DFT results

[DFT-PBEsol] MgSnZn2O4 (space group Cm, monoclinic), Au-for-Zn substitution (Au_{Zn}) (site 2 of 2), 1 in every 8 substituted: computed maximum bandgap in the neighbourhood of the Fermi energy = 0.398 eV, computed energy of the lowest unoccupied state relative to the highest occupied state = 0.000 eV
[r²SCAN+D4] InGa5P6 (space group Pmm2, orthorhombic): computed maximum bandgap in the neighbourhood of the Fermi energy = 1.740 eV, computed energy of the lowest unoccupied state relative to the highest occupied state = 1.740 eV
[N12] Tl3NbO4 (space group Imm2): computed maximum bandgap in the neighbourhood of the Fermi energy = 2.636 eV, computed energy of the lowest unoccupied state relative to the highest occupied state = 2.636 eV
[r²SCAN+D3(BJ)] CaZnPH (space group R-3m): computed maximum bandgap in the neighbourhood of the Fermi energy = 1.065 eV, computed energy of the lowest unoccupied state relative to the highest occupied state = 1.065 eV
[DFT-HSE06] baddeleyite-type hafnium(IV) oxide, Cd-for-Hf substitution (Cd_{Hf}), x_Cd = 12.5%: computed maximum bandgap in the neighbourhood of the Fermi energy = 4.428 eV, total spin moment per cell = 2 μB, maximum site-projected spin moment = 0.591 μB [experiment: undoped HfO2 (monoclinic, P21/c): band gap 5.8 eV]
[PBE0] CuZn2WO6 (space group P1, triclinic), neutral Zn monovacancy (V_{Zn}) (5-fold site), 30-atom simulation cell (remark: doubtful): computed maximum bandgap in the neighbourhood of the Fermi energy = 2.312 eV
[DFT-r2SCAN] MgLaNO (space group Pca21, orthorhombic): computed maximum bandgap in the neighbourhood of the Fermi energy = 1.829 eV, computed energy of the lowest unoccupied state relative to the highest occupied state = 1.829 eV
[vdW-DF3-opt1] K2SiAs2 (space group Ibam, orthorhombic), neutral H interstitial (H_{i}), 30-atom simulation cell: computed maximum bandgap in the neighbourhood of the Fermi energy = 0.941 eV, computed energy of the lowest unoccupied state relative to the highest occupied state = 0.000 eV
[mBEEF] KYSiS4 (space group P21, monoclinic): computed maximum bandgap in the neighbourhood of the Fermi energy = 3.498 eV, computed energy of the lowest unoccupied state relative to the highest occupied state = 3.498 eV
[optB88-vdW] NaTlS3 (space group Cm): computed maximum bandgap in the neighbourhood of the Fermi energy = 1.097 eV, computed energy of the lowest unoccupied state relative to the highest occupied state = 1.097 eV
[DD-r²SCANH] orthorhombic MnRb2Se2 (space group Ibam, No. 72), K-on-Rb substitution, 1-in-12 replacement (remark: not the ground state): computed maximum bandgap in the neighbourhood of the Fermi energy = 3.340 eV, computed energy of the lowest unoccupied state relative to the highest occupied state = 3.340 eV, total spin moment per cell = 30 μB, maximum site-projected spin moment = 4.520 μB
[r²SCAN+D3(BJ)] In5Ga2AlN8 (space group P3m1, trigonal): computed maximum bandgap in the neighbourhood of the Fermi energy = 0.549 eV, computed energy of the lowest unoccupied state relative to the highest occupied state = 0.549 eV
[r²SCAN+rVV10] bixbyite diindium trioxide (space group Ia-3, cubic): computed maximum bandgap in the neighbourhood of the Fermi energy = 1.619 eV, computed energy of the lowest unoccupied state relative to the highest occupied state = 1.619 eV [experiment: band gap 2.95 eV (ceramic, diffuse reflectance)]
[DD-r²SCANH] K3Au3As2 (space group R-3m, rhombohedral), neutral Au-on-As antisite defect (Au_{As}), 32-atom simulation cell: computed maximum bandgap in the neighbourhood of the Fermi energy = 1.246 eV, computed energy of the lowest unoccupied state relative to the highest occupied state = 1.246 eV
[GW (G0W0 from r²SCAN)] Mg3N2 (space group Ia-3): computed maximum bandgap in the neighbourhood of the Fermi energy = 2.870 eV, computed energy of the lowest unoccupied state relative to the highest occupied state = 2.870 eV [experiment: band gap 2.8 eV (anti-bixbyite)]
[DD-RSH-CAM] Zn2PN3 (space group Cmc21), Se substituting for P, 1 in 6: computed maximum bandgap in the neighbourhood of the Fermi energy = 2.654 eV, computed energy of the lowest unoccupied state relative to the highest occupied state = 2.654 eV, total spin moment per cell = 1 μB, maximum site-projected spin moment = 0.449 μB [experiment: Zn2PN3 (Cmc21): optical gap 3.7 eV (at an unstated temperature, by diffuse reflectance spectroscopy, on a powder)]